DFT results

crystal	space group	system	functional	remark	result	observed
CsKPaBr6	P-31c	-	r2SCAN+rVV10	-	nearest neighbours (Pa–Br) 2.81 Å; nearest neighbours (K–Br) 3.27 Å; nearest neighbours (Cs–Br) 3.55 Å	-
YZrSbO6	P-31c	-	r2SCAN meta-GGA	-	field gradient Vzz (Sb) 2.69 ×10²¹ V/m²; field gradient's asymmetry (Sb) 0.00; quadrupole coupling size (Sb) 35.4 MHz; highest NQR line (Sb) 10.6 MHz; field gradient Vzz (O) 7.43 ×10²¹ V/m²; field gradient's asymmetry (O) 0.33	-
Fe4O(PO4)2	P21/c	-	HSE06 hybrid DFT	-	sizes of the largest moments within atomic spheres (Fe) 3.50 μB	-
lacunar spinel GaTa4Se8	-	-	r2SCAN meta-GGA	-	computed band gap 0.00 eV	band gap 0.15 eV (cubic lacunar spinel (high-temperature phase), single crystal, four-probe dc resistivity)
AuCu5	Cmmm	-	r2SCAN meta-GGA	-	lattice constant a 3.687 Å; lattice constant b 11.03 Å; lattice constant c 3.692 Å	-
La8As4Se3S	R-3m	-	r2SCAN+rVV10	-	interband ε2 (0.5 eV) 1.7; interband ε2 (0.75 eV) 0.64; interband ε2 (1 eV) 0.28; interband ε2 (1.25 eV) 0.19; interband ε2 (1.5 eV) 0.23; interband ε2 (2 eV) 1.1	-
C4H6O6	P21	-	r2SCAN+rVV10	-	nearest neighbours (H–O) 0.98 Å; nearest neighbours (C–H) 1.09 Å; nearest neighbours (C–O) 1.22 Å	-
BaSn2Sb2	R-3m	-	r2SCAN+rVV10	-	colour CIELAB (L*) 74; colour CIELAB (a*) 1; colour CIELAB (b*) -3; colour CIELAB (C*) 3	-
(001)-oriented Rb2Cu(H2P2O7)2·2H2O surface	P-1	O-terminated, with H beneath	r2SCAN meta-GGA	-	outer atoms move out from slab middle (O) -0.02 Å	-
C12H8CuN8NiO4	C2/c	-	r2SCAN+rVV10	-	bulk modulus 23 GPa	-
Ga2TeSe	P3m1	ordered P3m1 structure with 33% unlike-atom pairs	r2SCAN+D3(BJ)	-	hole mass (harmonic mean over directions) 0.234 m_e; energy relative to the P-6m2 order with 33% unlike pairs 0.620 meV/atom	-
YSc2MgGa4	R-3m	-	r2SCAN meta-GGA	-	interband ε2 (3 eV) 15; interband ε2 (5 eV) 8.2	-
wurtzite ZnSe	-	Li on the Zn site	the study of a defect (r2SCAN, against HSE06's band edges)	-	dopant's formation energy in mid-gap -0.08 eV	-
BaCa2ZnSnSiO8	P3	-	DFT (PBEsol)	doubtful	hole mass (harmonic mean over directions) 2.727 m_e	-
Ca6Pb2N	Fm-3m	-	r2SCAN meta-GGA	-	formation energy -0.84 eV per atom	-
CuAlTeS	Cc	-	r2SCAN+rVV10	-	density 4.68 g/cm³; energy above competing phases 43 meV/atom; cohesive energy 4.01 eV/atom	-